Simulation summary

We ran r2SCAN+rVV10 on Mg2In2Se5 in P-3m1 and found that its energy above hull (E_hull) is 11 meV/atom, its cohesive energy per atom is 3.52 eV atom⁻¹ and its D_calc is 4.86 g cm⁻³. When Y₃Mg₂Al in P-3m1, No. 164 is calculated with r2SCAN meta-GGA, the elastic stiffness C11 is 114 GPa, the elastic stiffness C12 is 28.1 GPa, the elastic stiffness C13 is 13.9 GPa, the elastic stiffness C33 is 124 GPa, the elastic stiffness C44 is 29.4 GPa and the elastic stiffness C14 is 18.9 GPa. When LiGaO₂ in P2₁2₁2₁, No. 19 is calculated with r2SCAN meta-GGA, the computed electronic band gap is 3.94 eV. Measurements on LiGaO2 (Pna21) find a band gap of 5.6 eV (powder, optical band gap). When Cs2PdPoO6 in P-3m1 is calculated with HSE06 hybrid DFT, the computed Eg^dir is 3.36 eV, the computed band gap with SOC is 3.36 eV and the computed lowest direct bandgap including spin-orbit interaction is 3.36 eV. We ran r2SCAN+U on SrZnNi₂F₈ in Cmmm, No. 65 and found that its computed electronic band gap is 5.08 eV. We ran HSE06+D3 on PNO₂F₆ in C2/m, No. 12 and found that its lowest ω_opt(Γ) (< 0 if imaginary) is 42.38 1/cm. We ran r2SCAN+U on LiCuMg₅NiO₈ in Immm, No. 71 and found that its cell volume per atom is 9.1 Å3/atom. When In₃As₅F₁₂ in P6₃mc, No. 186 is calculated with r2SCAN+rVV10, the shear modulus G is 19 GPa and the Young's modulus is 49 GPa.